| crystal | symmetry | system | functional | result | experiment |
|---|---|---|---|---|---|
| MoPtRuW | Ama2 | - | r2SCAN+SOC | volume per atom 15.1 Å³/atom | - |
| 4H-CSi | P63mc | [11-20] axis strained uniaxially by +0.8% | PBEsol | volume per atom 10.4 Å³/atom | unstrained CSi (24-layer polytype, R3m): volume = 10.37 Å³/atom (diffraction) |
| Bi4LaTh3 | Cmmm | - | r2SCAN+rVV10 | ε2 at 3 eV excluding the intraband (Drude) term 15; ε2 at 5 eV excluding the intraband (Drude) term 12 | - |
| Ca6AgAuGa4 | I4/mmm | - | PET-OMat-S (machine-learned potential) | elastic modulus C44 32.82 GPa; Poisson's ratio νH in the Hill approximation 0.253; longitudinal acoustic velocity (polycrystalline average) 3.911 km/s; polycrystalline shear wave velocity 2.250 km/s; θD from elastic constants 255.0 K | - |
| MnSnMoO6 | P42nm | - | r2SCAN+U shifted to the HSE06 gap | computed onset–gap separation (E_onset − E_gap) 0.14 eV; threshold energy for direct absorption of 10 per micrometer 2.17 eV; direct absorption coefficient at 589 nm 6.6 per μm; maximum theoretical PV efficiency for a 0.5-micrometer-thick absorber (direct absorption only) 24.1 % | - |
| GaHfV | P4/nmm | - | PET-OMat-S (machine-learned potential) | lowest Γ-point phonon frequency excluding acoustic modes (imaginary reported as negative) 86.29 cm⁻¹ | - |
| Co3CrV2 | Cmmm | - | r2SCAN | Drude plasma frequency 2.57 eV; root mean square (RMS) electron velocity on the Fermi surface 1.73 ×10⁵ m/s; λ × ρ0 15.1 ×10⁻¹⁶ Ω m²; lowest plasma frequency ωp 2.11 eV; largest principal plasma frequency 2.96 eV; figure of merit ρλ along the optimal transport axis 11.1 ×10⁻¹⁶ Ω m² | - |
| As2O11Te3 | P-1 | - | r2SCAN+rVV10 | phonon free energy Fph(50 K) 70 meV/atom; phonon free energy Fph(100 K) 68 meV/atom; phonon free energy Fph(200 K) 57 meV/atom; phonon free energy Fph(298 K) 39 meV/atom; phonon free energy Fph(600 K) -50 meV/atom; phonon free energy Fph(1000 K) -223 meV/atom | - |
| InLa5 | P-62m | - | r2SCAN | volume per atom 34.0 Å³/atom | - |
| PbS4Sc2 | Pnma | - | r2SCAN | electronic contribution to the dielectric constant 8.53; ionic dielectric constant 43.4; refractive index 2.92; n_max − n_min 0.034; below-gap reflectance 0.240; electronic polarizability volume 25.9 Å³ per formula unit | - |
| SrSi2B2O8 | Pnma | - | r2SCAN | formation energy relative to the convex hull 0.0 meV/atom; E_coh 6.56 eV per atom; density 3.37 g cm⁻³ | - |
| TaNbO5 | Cc | - | r2SCAN | m* of holes at 6° from the normal to (001) 2.4 m_e; hole eff. mass (b direction) 2.6 m_e; effective hole mass along a direction 6° from the a axis 4.0 m_e | - |